| Formula | Symmetry | Case | Method | Remark | Result | measured |
|---|---|---|---|---|---|---|
| (131) orthorhombic Ce1 Ge2 Ni1 surface | Cmcm | terminated by Ni over Ge | DFT (r2SCAN) | - | electron work function 3.78 eV | - |
| cubic Pr3 Pt3 Sb4 | I$\bar{4}$3d | - | DFT (r2SCAN) | - | D$_{calc}$ 9.96 g/cm³ | - |
| Ca3NiGa3Ge2 | P-62m | - | DFT (r2SCAN) | - | magnitude of the Ni quadrupole coupling constant 14.2 MHz; max. NQR freq. (Ni) 7.11 MHz; electric field gradient (EFG) V$_{zz}$ at gallium nuclei -6.46 ×10²¹ V/m²; η$_{Q}$(Ga) 0.11; magnitude of the Ga quadrupole coupling constant 26.7 MHz; max. NQR freq. (Ga) 13.4 MHz | - |
| orthorhombic Cr1 P1 Se3 | Pnma | - | r2SCAN+rVV10 | - | Cr magnetic moment 2.87 μ_B; P magnetic moment 0.04 μ_B | Cr1 P1 Se3 (C2/m): ordered moment = 3.2 μB (for Cr, 25 K, neutron powder diffraction) |
| amorphous Hf49La21Zr17Al13 oxynitride with 6% N | - | - | r2SCAN+rVV10 | a learned potential made the glass | harmonic phonon specific heat at 100 K 0.137 kJ/(kg K); harmonic phonon specific heat at 150 K 0.204 kJ/(kg K); harmonic phonon specific heat at 200 K 0.256 kJ/(kg K); harmonic phonon specific heat at 250 K 0.294 kJ/(kg K); harmonic phonon specific heat at room temperature 0.322 kJ/(kg K); harmonic phonon specific heat at 400 K 0.358 kJ/(kg K) | - |
| triclinic Bi1 O6 V1 Zn2 | P$\bar{1}$ | T = 300 K | DFT (r2SCAN) | - | lattice thermal conductivity κ$_{L}$ of an individual 100 nm crystallite along the a axis 1.5 W/(m·K); phonon thermal conductivity in the b direction inside one 100 nm grain 1.6 W/(m·K); c-axis lattice thermal conductivity of a single 100 nm grain 1.2 W/(m·K) | - |
| monoclinic Au1 V2 | C2/m | - | DFT (r2SCAN) | - | elastic tensor component C$_{44}$ 82.6 GPa; elastic tensor component C$_{55}$ 67.1 GPa; elastic tensor component C$_{66}$ 74.4 GPa; elastic tensor component C$_{15}$ -1.1 GPa; elastic tensor component C$_{25}$ -5.1 GPa; elastic tensor component C$_{35}$ 29.5 GPa | - |
| orthorhombic Au2 Mg1 S2 | Pna2$_{1}$ | - | r2SCAN+rVV10 | - | D$_{calc}$ 7.10 g/cm³; energy above the lowest-energy combination of other phases 67 meV per atom; cohesive energy 3.77 eV atom⁻¹ | - |
| LaTiSbO6 | P-31c | - | DFT (r2SCAN) | - | average volume per atom 13.6 Å³/atom | - |
| monoclinic Cu1 La1 S2 | P2$_{1}$/c | missing S atom ($\mathrm{V_{S}}$), Wyckoff position 4e (0.42, 0.12, 0.72), at the chemical potential limit most favorable to the defect | r2SCAN with HSE06 band edges | further charges may be stable | defect formation energy at mid-gap 2.67 eV | - |
| C11b tungsten disilicide | - | - | vdW-DF2 | - | formation energy 0.11 eV atom⁻¹ | formation enthalpy = -91.8 kJ/mol |
| tetragonal potassium hexachloroniobate(IV) | P4/mnc | - | r2SCAN+rVV10 | - | vibrational free energy at 50 K 26 meV per atom; vibrational free energy at 100 K 20 meV per atom; vibrational free energy at 200 K -5 meV per atom; vibrational free energy at 298 K -40 meV per atom; vibrational free energy at 600 K -193 meV per atom; vibrational free energy at 1000 K -455 meV per atom | - |